{"compound": "Cu2SiS3", "space_group": "Cmc21", "method": "TPSSh", "calculated widest gap near the Fermi level [eV]": 2.174, "calculated gap between filled and empty levels [eV]": 2.174, "expt.": "Cu2SiS3 (phase not stated): band gap = 2.56 eV"}
{"compound": "Mg₄KSb₃", "space_group": "P4/mmm, No. 123", "method": "DFT-HSE06", "calculated widest gap near the Fermi level [eV]": 1.229, "calculated gap between filled and empty levels [eV]": 1.229}
{"compound": "ordered GaTe₀.₂₅S₀.₇₅", "space_group": "P3m1, No. 156", "method": "BEEF-vdW", "calculated widest gap near the Fermi level [eV]": 0.238, "calculated gap between filled and empty levels [eV]": 0.238}
{"compound": "SrCuO6I", "space_group": "P312", "system": "neutral H interstitial, 27-atom cell", "method": "MGGAC", "remark": "doubtful", "calculated widest gap near the Fermi level [eV]": 0.939}
{"compound": "CuC₂N₃", "space_group": "Cmcm, No. 63", "system": "Ir atom occupying a Cu lattice site, 1 in 6", "method": "HSE06+D3(BJ)", "remark": "doubtful", "calculated widest gap near the Fermi level [eV]": 1.052}
{"compound": "RbCl", "space_group": "R3m, No. 160", "system": "Br atom occupying a Cl lattice site (site 2 of 2), 1 in 14", "method": "ωB97X", "calculated widest gap near the Fermi level [eV]": 10.12, "calculated gap between filled and empty levels [eV]": 10.12, "expt.": "undoped RbCl (NaCl type, Fm-3m): band gap = 8.2 eV"}
{"compound": "In₄ScY₃N₈", "space_group": "Cm, No. 8", "system": "Pb atom occupying an In lattice site (site 3 of 4), 1 in 8", "method": "DFT-HSE06", "calculated widest gap near the Fermi level [eV]": 0.623, "calculated gap between filled and empty levels [eV]": 0.000}
{"compound": "MnAlF5", "space_group": "Cmcm", "system": "Fe substituting for Mn, 1 in 6", "method": "r2SCANh", "calculated widest gap near the Fermi level [eV]": 3.334, "calculated gap between filled and empty levels [eV]": 3.334, "net spin moment of the cell [μB]": 29, "largest spin moment on one atom [μB]": 4.396}
{"compound": "delafossite InAgO₂", "space_group": "R3̄m, No. 166", "system": "Rh atom occupying an Ag lattice site, 1 in 7", "method": "N12-SX", "calculated widest gap near the Fermi level [eV]": 0.844, "calculated gap between filled and empty levels [eV]": 0.844, "net spin moment of the cell [μB]": 2.002, "largest spin moment on one atom [μB]": 1.743, "expt.": "undoped InAgO2 (3-layer polytype, R-3m): band gap = 2.1 eV (powder, diffuse reflectance)"}
{"compound": "ZnBaO₂", "space_group": "Cmcm, No. 63", "method": "DFT-r2SCAN", "calculated widest gap near the Fermi level [eV]": 2.825, "calculated gap between filled and empty levels [eV]": 2.825}
{"compound": "2H-AlAgO₂", "system": "Se atom occupying an Al lattice site, 1 in 8", "method": "DFT-HSE06", "calculated widest gap near the Fermi level [eV]": 2.004, "calculated gap between filled and empty levels [eV]": 0.000, "expt.": "undoped AlAgO2 (orthorhombic β, Pna21): band gap = 2.95 eV"}
{"compound": "Rb₂AsH", "space_group": "Cmcm, No. 63", "system": "Cs atom occupying a Rb lattice site, 1 in 16", "method": "vdW-DF3-opt2", "calculated widest gap near the Fermi level [eV]": 0.702, "calculated gap between filled and empty levels [eV]": 0.702}
{"compound": "K₄H₃F", "space_group": "Pm3̄m, No. 221", "system": "Cl atom occupying a F lattice site, 1 in 4", "method": "RS-DDH", "calculated widest gap near the Fermi level [eV]": 6.136, "calculated gap between filled and empty levels [eV]": 6.136}
{"compound": "TaLaN₂O", "space_group": "Pmc2₁, No. 26", "system": "neutral O self-interstitial, 40-atom cell", "method": "PBE0", "calculated widest gap near the Fermi level [eV]": 2.673, "calculated gap between filled and empty levels [eV]": 2.673, "expt.": "undoped TaLaN2O (C2/m): band gap = 1.99 eV (powder, diffuse reflectance)"}
{"compound": "perovskite SrHfS3", "space_group": "Pnma", "system": "Sc substituting for Sr, 1 in 8", "method": "DFT-HSE06", "calculated widest gap near the Fermi level [eV]": 2.316, "calculated gap between filled and empty levels [eV]": 0.000}
{"compound": "AgS₂", "space_group": "Cc, No. 9", "method": "GAM", "calculated widest gap near the Fermi level [eV]": 1.921, "calculated gap between filled and empty levels [eV]": 1.921}
{"compound": "Pd₃K₂Se₄", "space_group": "Fddd, No. 70", "method": "DFT-HSE06", "calculated widest gap near the Fermi level [eV]": 1.530, "calculated gap between filled and empty levels [eV]": 1.530}
{"compound": "Ba2V3O9", "space_group": "P21", "system": "Nb substituting for V (site 3 of 3), 1 in 6", "method": "DFT-r2SCAN", "remark": "doubtful", "calculated widest gap near the Fermi level [eV]": 2.138}
{"compound": "Li2MgZnN2", "space_group": "R3m", "system": "neutral Zn vacancy, 24-atom cell", "method": "TASK", "calculated widest gap near the Fermi level [eV]": 3.202, "calculated gap between filled and empty levels [eV]": 0.000}
{"compound": "ordered Hf₀.₇₅Ti₀.₂₅S₁.₂₅Se₀.₇₅", "space_group": "Cm, No. 8", "system": "Sb atom occupying a Se lattice site (next to 2 Hf and 1 Ti), 1 in 9", "method": "HSE06+D3(BJ)", "calculated widest gap near the Fermi level [eV]": 0.422, "calculated gap between filled and empty levels [eV]": 0.000}
{"compound": "MgB₂F₈", "space_group": "C2/m, No. 12", "method": "RS-DDH", "calculated widest gap near the Fermi level [eV]": 14.79, "calculated gap between filled and empty levels [eV]": 14.79}
{"compound": "ZnN6", "space_group": "P1", "system": "P substituting for N (site 5 of 8), 1 in 24", "method": "DFT-HSE06", "calculated widest gap near the Fermi level [eV]": 3.415, "calculated gap between filled and empty levels [eV]": 3.415}
{"compound": "ZnSiO₃ ilmenite", "system": "Cu atom occupying a Si lattice site, 1 in 8", "method": "DFT-HSE06", "remark": "doubtful: the run may have ended in a false, metastable or unconverged electronic or spin state", "calculated widest gap near the Fermi level [eV]": 2.954, "calculated gap between filled and empty levels [eV]": 0.000}
{"compound": "pyrochlore Ca₂Sb₂O₇", "system": "neutral antisite Ca on the Sb sublattice, 44-atom cell", "method": "DD-r2SCANH", "calculated widest gap near the Fermi level [eV]": 1.849, "calculated gap between filled and empty levels [eV]": 1.158, "net spin moment of the cell [μB]": 3, "largest spin moment on one atom [μB]": 0.847, "expt.": "undoped Ca2Sb2O7 (Imma): band gap = 4.02 eV"}